DFT results

r2SCAN gives Sc4FePd3 (P4/mmm) an energy width ΔE of the hyperbolic window of 0.00 eV and an average interband ε₂ between 800 and 2500 nm of 23. learned potential, on a structure that it relaxed and DFT didn't gives the (001) facet of SrFe4C3 (P4/mmm, #123) an E_ads(O) from an ML potential on its own relaxed geometry without DFT relaxation of -1.05 eV. CCSD(T) embedded in RPA+ gives migration of the Br interstitial in ordered zinc blende In0.5Ga0.5As (q = +1) (remark: The program warned of gap_may_close; not checked against measurements) a hopping barrier within the (0 0 1) plane of 1.21 eV. r2SCAN predicts that Mg3Ag3Zn2 (Immm, #71) has an Ag 4d contribution to N(E_F) in states per eV per Ag atom of 0.023 and a Zn 3d contribution to N(E_F) in states per eV per Zn atom of 0.004. HSE06 gives SrB2S4 (R-3) (+2% biaxial strain in the (0001) plane) a calculated bandgap energy of 4.03 eV. r2SCAN predicts that Hf2AlB2 (Cmmm, #65) has a ΔH_f of -0.75 eV atom⁻¹. r2SCAN predicts that Sr3NiAu (C2/m, #12) has a magnetic moment of 0.05 μ_B/atom. MACE-MPA-0 (machine-learned potential) gives MgLuCu2 (P4/mmm, #123) (remark: without LO-TO splitting) a highest-frequency Γ mode without LO–TO splitting of 230 cm-1. r2SCAN predicts that LiNd4AuO8 (Cmmm, #65) has a shortest Au–O bond length of 2.00 Å, a shortest Li–O bond length of 2.01 Å and a shortest Nd–O bond length of 2.35 Å. r²SCAN+rVV10 predicts that PdTe2Se2 (C2/m) has an abs. cross section per particle volume (small sphere in water, 400–700 nm) of 28 μm²/μm³ and an abs. cross section per particle volume (small sphere in water, 700–1350 nm) of 5.5 μm²/μm³. r2SCAN predicts that ErRh3B (Pm-3m, #221) has an Er 5d contribution to N(E_F) in states per eV per Er atom of 0.057, a Rh 4d contribution to N(E_F) in states per eV per Rh atom of 0.96 and a B 2p contribution to N(E_F) in states per eV per B atom of 0.022. r2SCAN gives CaO2 (Pna21, #33) a largest linear electro-optic coefficient of 2.74 pm/V, a largest EO figure of merit n³r of 17.0 pm/V and a maximum electro-optic figure of merit n³r/ε (ε along the field) of 1.81 pm/V. HSEsol gives RbTmO2 (R-3m, #166) a calculated bandgap energy of 0.00 eV. r²SCAN with HSE06 band edges predicts that H at an interstitial site (H_i) in Al3O3N (R-3m, #166) has a (1-/1+) charge transition level above the VBM of 3.54 eV and a (1-/1+) charge transition level below the CBM of 2.31 eV. vdW-DF2 predicts that CsNdO2 (R-3m, #166) (at 8 GPa) (remark: doubtful: the cell isn't fully relaxed) has a lowest zone-center optical phonon frequency (negative if imaginary) of 59.79 cm-1. r2SCAN predicts that CaCu4Sb2 (R-3m, #166) has a ρ of 6.96 g/cc. PET-OMat-S (machine-learned potential) gives a neutral Y monovacancy (V_Y) in Y2CoZn (Fm-3m, #225) (32-atom cell, from the pure elements) an E_f of 2.56 eV. r²SCAN+rVV10 predicts that CuTaPS5 (P-1) has an electron effective mass m* (in-plane) of 1.1 m₀, a m*_DOS (electrons) of 1.8 m₀, an effective density of states for electrons at T = 300 K of 6.2e+19 per cm³, an energy of the next conduction band above the lowest one of 0.04 eV, a m_h* of 3.0 m₀ and an in-plane hole effective mass of 5.6 m₀. r2SCAN gives LiLa(CO3)2 (C2/c, #15) a ΔE_hull of 0.0 meV per atom, a cohesive energy E_c of 6.12 eV atom⁻¹ and a ρ of 3.90 g/cc. PBEsol predicts that Zr5Sn3 (P63/mcm) has a unit-cell edge length a of 8.438 Å and a c lattice constant of 5.731 Å. Measurements on it find a = 8.461 Å (Mn5Si3 type). r2SCAN gives YIrB4 (I4/mmm, #139) a ΔH_f of -0.70 eV atom⁻¹. WC gives scheelite LaNbO4 (+1.6% biaxial strain in the (001) plane) a volume of 14.1 Å^3/atom. Experiment gives unstrained LaNbO4 (C2/c) a volume of 13.95 Å³/atom (diffraction). r²SCAN with spin–orbit coupling predicts that hole-type charge carriers in Cu4TiSe4 (I-42m, #121) (remark: The undoped crystal's own electrons and holes change the coefficient by 10 μV/K or more up to 10¹⁸ per cm³ at 900 K, and the second set's often at heavier doping and lower temperature too. Those values hang on the gap, and on giving electrons and holes the same relaxation time. r2SCAN usually makes a gap too narrow. HSE06 gives these bands a gap of 2.05 eV) has a thermoelectric power at 900 K and a carrier density of 1e+18 cm⁻³ of 790 uV/K, a thermoelectric power at 900 K and a carrier density of 1e+19 cm⁻³ of 638 uV/K, a thermoelectric power at 900 K and a carrier density of 1e+20 cm⁻³ of 441 uV/K and a thermoelectric power at 900 K and a carrier density of 1e+21 cm⁻³ of 246 uV/K. r2SCAN gives Ba2TlIn (Amm2, #38) an interband contribution to ε_2 at 0.5 eV of 29, an interband contribution to ε_2 at 0.75 eV of 28, an interband contribution to ε_2 at 1 eV of 44, an interband contribution to ε_2 at 1.25 eV of 31, an interband contribution to ε_2 at 1.5 eV of 21 and an interband contribution to ε_2 at 2 eV of 21. r²SCAN+rVV10 gives P63/mmc lutetium (0001)/P-3m1 CaZn2As2 (0001) a minimum distance across the interface d_min of 2.71 Å and an interface dipole of -0.79 eV. vdW-DF3-opt2 predicts that NaI (Fm-3m) has a G_iso of 10.1 GPa, an E_iso of 25.5 GPa, a polycrystalline Poisson's ratio ν of 0.260, a stiffness matrix element C11 of 38.3 GPa, a stiffness matrix element C12 of 7.4 GPa and a stiffness matrix element C13 of 7.4 GPa. Measurements on NaI (Fm-3m) find a shear modulus of 8.6 GPa (rock salt, single crystal, 295 K, Hill average of single-crystal constants, ultrasonic pulse), a Young's modulus of 21.85 GPa (NaCl structure, polycrystal, 298 K, Voigt-Reuss-Hill average of single-crystal constants, from single-crystal elastic constants), a Poisson's ratio of 0.25 (298.15 K), a C11 of 30.25 GPa and a C12 of 9.15 GPa (NaCl type, single crystal, 298 K). r²SCAN with HSE06 band edges gives N vacancy in MgZrN2 (I41/amd) (remark: further charges may be stable) a zero-phonon energy for electron capture at a centre of charge +3 of 0.82 eV, a lattice reorganization energy λ (e⁻ capture, initial q = +3) of 0.52 eV, a mean phonon energy ħω for electron capture at q = +3 of 60 meV, a lower bound to the Huang-Rhys S factor for electron capture at a centre in charge state +3 of 8.7 and a classical energy barrier to non-radiative electron capture by the defect in charge state +3 of 0.04 eV. r²SCAN+rVV10 with HSE06 band edges predicts that antisite As on the Se sublattice (As_Se) in Ga5As3Se3 (Pmm2, #25) (site 2h at 0.5 0.35 0.28) (remark: further charges may be stable) has a zero-phonon energy for electron capture at a centre of charge 0 of 1.08 eV, a lattice reorganization energy λ (e⁻ capture, initial q = 0) of 0.38 eV, a mean phonon energy ħω for electron capture at q = 0 of 20 meV, a lower bound to the Huang-Rhys S factor for electron capture at a centre in charge state 0 of 19.0, a classical energy barrier to non-radiative electron capture by the defect in charge state 0 of 0.32 eV and a luminescence peak if a centre of charge 0 captures an electron radiatively of 0.70 eV. r2SCAN gives HfMnAs (P21/m) a DOS at the Fermi level of 0.46 per eV per atom. r²SCAN with HSE06 band edges predicts that substitutional vanadium on the Ge site in Ca2GeSiN4 (I-4, #82) has a (3-/2-) charge transition level above the VBM of 4.98 eV and a (3-/2-) charge transition level below the CBM of 0.03 eV. r2SCAN predicts that Sc2Pd3Si2 (Pbam) has a C44 of 87.6 GPa, a C55 of 90.0 GPa and a C66 of 81.4 GPa. r2SCAN gives Nb4AuIn (Cmmm, #65) a maximum ρλ over the transport axes of 19.7 ×10⁻¹⁶ Ω m².